Simulation summary

[PBEsol] cubic ZnSe, biaxially strained by +0.75% in the (001) plane: mean atomic volume = 22.5 Å3/atom [lab value: unstrained ZnSe (F-43m): volume = 22.55 Å³/atom (diffraction)]